With r2SCAN+rVV10, we obtain for Sr4SnS5 in I4 (at 300 K) an intragranular κ_lat along the a axis (grain size 100 nm) of 1.5 W m-1 K-1, a phonon thermal conductivity in the b direction inside one 100 nm grain of 1.5 W m-1 K-1 and a κ_L ∥ c (within one 100 nm grain) of 1.7 W m-1 K-1.
Calculations on RuP3O9 in P-1 (at 300 K) with DFT (r2SCAN) yield a frequency below which phonons contribute 50% of κ_L of 57 cm-1 and a frequency below which phonons contribute 90% of κ_L of 207 cm-1.
With DFT (r2SCAN), we obtain for Li3GeF7 in Cm a number of 4s electrons per germanium atom in filled states of 0.5, an occupied Ge 4s band centre relative to the VBM of -7.36 eV, a number of 4p electrons per germanium atom in filled states of 0.7, an occupied Ge 4p band centre relative to the VBM of -4.63 eV, a number of 2p electrons per fluorine atom in filled states of 5.7 and an occupied F 2p band centre relative to the VBM of -2.24 eV.
Calculations on KCdAs in P4/nmm with hybrid DFT (HSE06) yield a calculated lowest direct bandgap of 0.91 eV and a calculated band gap with SOC of 0.80 eV.
Calculations on the (001) surface plane of CaCu4P2 in P4_2/mnm (9.4 Å slab) with DFT (r2SCAN) yield a calculated band gap of 0.00 eV.
Calculations on p-type conduction in Bi2OS2 in Cmc2_1 with HSE06 + spin-orbit coupling yield a (PF/τ)_max (300 K) of 6.5 ×10¹⁰ W/(m K² s), a (PF/τ)_max (600 K) of 17 ×10¹⁰ W/(m K² s) and a (PF/τ)_max (900 K) of 26 ×10¹⁰ W/(m K² s).
With DFT (r2SCAN), we obtain for Sc3RhCu in Cmcm a volume of 18.7 A^3/atom.
With DFT (r2SCAN), we obtain for CaMn6GaGe5 in P-6m2 a ρ_calc of 6.52 g/cc.
With DFT (r2SCAN), we obtain for V4Mo3Tc in Pmmm an E_form of -0.04 eV atom⁻¹.
With r2SCAN+rVV10, we obtain for Cs2KGaP2 in Ibam an energy above the convex hull of 5 meV per atom, an E_coh per atom of 2.68 eV atom⁻¹ and a ρ_calc of 3.83 g/cc.
With hybrid DFT (HSE06), we obtain for CdBeSe2 in I-42d a valence band complexity factor N_v*K* from HSE06 of 0.9, a HSE06 hole effective mass along the lightest direction of 0.58 m₀, a largest eigenvalue of the HSE06 hole effective mass tensor of 0.73 m₀, a minimum same-k energy spacing between the topmost valence band and the next near the valence band maximum in HSE06 of 0.05 eV, an assured N_v*K* for holes (HSE06) of 0.9 and an assured DOS mass m_d* for holes from HSE06 of 0.64 m₀.
Calculations on Cd3O2S in Cc with DFT (r2SCAN) yield a rate of change of the band gap with pressure of 9.5 meV/GPa, a calculated derivative of the band gap with respect to ln V of -0.84 eV, a calculated rate of change of the minimum vertical gap with the natural logarithm of volume of -0.84 eV and an incompressibility K of 87.7 GPa.
With DFT (PBEsol), we obtain for Au2HgGeTe4 in I-42m (+0.5% uniaxial strain along [100]) a lowest q = 0 optical phonon frequency ν_opt (minus sign if imaginary) of 18.56 cm-1.
Calculations on Ca6Pd3Ag in P2_1/m with DFT (r2SCAN) yield a calculated band gap of 0.00 eV.
Calculations on CaBi2O6 in P-31m with hybrid DFT (HSE06) yield a net magnetization of 0.00 μB per atom.
Calculations on SrAlH5 in Pbcm with DFT (r2SCAN) yield a volume of 10.4 A^3/atom. When it is measured, the volume is 10.49 Å³/atom (diffraction).
With DFT (r2SCAN), we obtain for MnCoFe2Ni2 in P2/m (using the MnCoPt2Ni2 cell parameters) a net magnetization of 2.18 μB per atom.
Calculations on Ba2Fe3O7 in I-4 with hybrid DFT (HSE06) yield a calculated lowest direct bandgap of 3.57 eV.
Calculations on BiScO3 in R3m with DFT (r2SCAN) yield a longitudinal e_max of 2.23 C/m², a maximum longitudinal piezoelectric coefficient d_33* of 31.2 pC/N, a largest piezoelectric shear constant d of 64.3 pC/N, an unsigned hydrostatic piezo coefficient d_h of 13.3 pC/N, an effective g_33 along the optimum direction of 151 mV m/N and a highest thickness coupling coefficient k_t² of 23.5 %.
With Boltzmann equation in r2SCAN+rVV10, we obtain for Cs3AlSb2 in P2_1/c (temperature: 300) a r²SCAN+rVV10 κ_l,avg at T = 300 K of 0.28 W m-1 K-1, a lattice contribution to the thermal conductivity along the least conducting axis at 300 K, calculated by solving the BTE with the r²SCAN functional of 0.25 W m-1 K-1, a ratio of maximum to minimum directional lattice thermal conductivity at 300 K from the Boltzmann transport equation with the r2SCAN functional of 1.28, a mean phonon Γ/ω at 300 K (r2SCAN BTE) of 4.96 % and a relative coherence contribution to the lattice thermal conductivity at 300 K (BTE, r2SCAN) of 39.46 %.
With DFT (LDA), we obtain for LaAuSn in P63/mmc a calculated band gap of 0.00 eV.
With DFT (r2SCAN), we obtain for Ca3Cu2Sn4 in C2/m a bare intraband plasma frequency ħω_p of 3.75 eV, a lowest principal unscreened plasma frequency of 2.39 eV, a lowest plasmon frequency of 12.67 eV, a solar absorptance of an opaque sample of 50 %, a T_lum (film thickness 10 nm) of 26 % and a bandwidth of hyperbolic dispersion of 0.00 eV.
Calculations on K3TlTe2 in Ibam with r2SCAN+rVV10 yield an energy above the convex hull of 36 meV per atom, an E_coh per atom of 2.64 eV atom⁻¹, a ρ_calc of 4.09 g/cc and a ΔE_f with SOC of -0.940 eV atom⁻¹.
Calculations on CmP3O9 in C222_1 with r2SCAN shifted to the HSE06 gap yield a n_a(589 nm) of 1.63, a refractive index n_b at 589 nm of 1.62 and a RI at 589 nm (along c) of 1.60.
Calculations on amorphous Zn0.6Sn0.4O1.4 on GaN with dielectric-dependent PBE0 (remark: a learned potential made the glass) yield a calculated E_g of the dielectric of 3.00 eV.
Calculations on La5Pt3 in P6_3/mcm with DFT (r2SCAN) yield a Bader partial charge averaged over La sites of 1.18 e and a Bader partial charge averaged over Pt sites of -1.97 e.
With r2SCAN+rVV10, we obtain for C14H8CuN6O2 in P-1 a hole eff. mass (3° from [1−10]) of 2.6 m₀ and a hole eff. mass (25° from [110]) of 35 m₀.
Calculations on PbLuCuSe2S in Cmcm with DFT (r2SCAN) yield a volume of 22.4 A^3/atom.
With hybrid DFT (HSE06), we obtain for BaSrLaBiO6 in P222 a calculated lowest direct bandgap of 3.72 eV, a calculated band gap with SOC of 3.53 eV and a calculated E_g^dir (with SOC) of 3.76 eV.
Calculations on Ba3Mg2As4 in C2/m with DFT (r2SCAN) yield an E_form of -1.21 eV atom⁻¹.
Calculations on KCd2AlF8 in P2/m with hybrid DFT (HSE06) yield a calculated band gap of 5.70 eV.
Calculations on a-As27Ge12Sb5Se56 with r2SCAN+D3 (remark: a learned potential made the glass) yield an energy of formation of -0.091 eV atom⁻¹.